At the G0W0 with the Bethe-Salpeter equation (from r²SCAN) level, lithium beryllium phosphate (space group I-4) (remark: estimated for the indirect exciton, with the direct one at 9.59 eV) shows a calculated optical band gap (G0W0-BSE) of 9.09 eV.
According to DFT-PBE, hexagonal yttrium oxysulfide (space group P-3m1) has an average volume per atom of 16.6 Å3/atom.
According to G₀W₀@r²SCAN, before the exciton, beta-calcium tetraborate has a calculated fundamental gap from G0W0 without electron–hole interaction of 10.65 eV.
At the DFT-r2SCAN level, LiPt₂Cu intermetallic (space group R3m) shows an average volume per atom of 13.7 Å3/atom.
At the DFT-r2SCAN level, MoTi₂N₃ (molybdenum titanium nitride) (space group I4/mmm) shows a minimum optical phonon frequency ω_min at the Γ point (imaginary modes negative) of 51.39 cm-1.
According to DFT-PBEsol, Hf2ZrC2N (space group P-3m1) (on the lattice of Hf2TaC2N) has a resistivity ρ at 300 K of 8.7 uOhm cm.
At the DFT-r2SCAN level, NbFeSi (niobium iron silicide) (space group Pnma) shows a largest site-resolved magnetic moment of 2.35 μB, a saturation magnetization of 0.00 T, a magnitude of the spin polarisation of the Fermi-level density of states of 0.0 % and a magnetic energy difference ΔE = E_other − EFM (lowest-energy other order) of -66 meV per magnetic atom.
Experimentally, CdTe (wurtzite, P63mc) has a band gap of 1.53 eV (nanostructure, micro-photoluminescence). At the DFT-PBE level, wurtzite cadmium telluride (space group P6₃mc) shows a calculated band gap of 0.64 eV.
At the HSE06+D3 level, GaTeCl (space group P3m1) shows a calculated band gap of 2.71 eV.
According to r²SCAN+rVV10, Zn₃SbBr₃ (space group R3m) has a Fröhlich αe of 1.60, an electron Fröhlich polaron binding energy E_pol of 25.4 meV, a mode-averaged longitudinal polar-optical phonon energy of 16 meV and a static relative permittivity εs entering the polaron model of 14.1.
According to r²SCAN, of the electrons alone, at long wavelengths, NaAlB₂O₅ (space group P1) has an optical anisotropy Δn of 0.081 and an optical refractive index of 1.577.
In experiments on PbMgF6 (R-3), the volume is 13.88 Å³/atom (diffraction). At the DFT-r2SCAN level, PbMgF6 (space group R-3) shows an average volume per atom of 13.7 Å3/atom.
According to DFT-r2SCAN, lithium tellurate (space group P4₁22) (temperature: 300) has a largest principal value of the r2SCAN BTE lattice thermal conductivity tensor at 300 K of 4.02 W m-1 K-1, an isotopically pure average lattice thermal conductivity at 300 K (r2SCAN, BTE) of 4.06 W m-1 K-1, a four-phonon scattering fraction for heat-carrying modes at 300 K from the Boltzmann transport equation with r2SCAN of 6 % and a Λ50 at 300 K (phonon BTE, r2SCAN) of 38.7 nm.
At the r²SCAN+rVV10 level, SnAsSe3 (space group R3m) shows a net magnetic moment μ of 0.00 μ_B/atom.
According to DFT (LDA), AlB₂N₂P (space group I-4m2) ([100] axis strained by -3.6%, remaining dimensions unchanged) has a calculated band gap of 0.39 eV.
According to DFT-PBEsol, InB₂N₂P (space group P3m1) (remark: doubtful: the cell is unstable against strain in DFT) has an elastic constant C11 of -1487 GPa, an elastic constant C12 of 1857 GPa, an elastic constant C13 of 77.84 GPa, an elastic constant C33 of 477.8 GPa and an elastic constant C44 of -104.5 GPa.
Measurements on BiSeI (Pnma) find a volume of 32.34 Å³/atom (293 K, diffraction). According to r²SCAN+rVV10, bismuth selenoiodide (space group Pmmn) has an average volume per atom of 35.9 Å3/atom.
At the r²SCAN+rVV10 level, Ra₂BiI (radium bismuth iodide) (space group I4₁/amd) shows an average volume per atom of 49.7 Å3/atom.
At the DFT-PBEsol level, TaMoCS (space group P3m1) shows an elastic constant C13 of 162.3 GPa, an elastic constant C33 of 517.3 GPa, an elastic constant C44 of 212.8 GPa, a c-axis unscreened plasma energy of 4.743 eV, a mean ρ0 × λ over crystal directions of 10.05 10⁻¹⁶ Ω m² and an in-plane ρ0 × λ (⊥ c) of 9.189 10⁻¹⁶ Ω m².
At the PBE0@PBE level, a sheet of Sn₂PtS₃Se₃ shows a calculated band gap of 2.41 eV.
At the PET-OMAD-S (machine-learned potential) level, NbRh3 (space group Pm-3m) shows a bulk modulus K of 249 GPa.
At the DFT-PBEsol level, NbAgCuAl (space group P4mm) shows a density of states within about 0.2 eV of the Fermi energy of 0.300 states/eV per atom, an avg. Fermi velocity vF of 6.443 10⁵ m/s, a modulus of rigidity (Hill average) of 66.15 GPa, an aggregate Young's modulus Y (VRH) of 173.1 GPa, an elastic constant C11 of 242.3 GPa and an elastic constant C12 of 96.39 GPa.
According to DFT-r2SCAN, YMn₂H₄ (yttrium manganese hydride) (space group I4₁/a) has an average volume per atom of 9.8 Å3/atom.
According to PBE+D3, GaInBP₃ (space group P3m1) has an average volume per atom of 19.2 Å3/atom.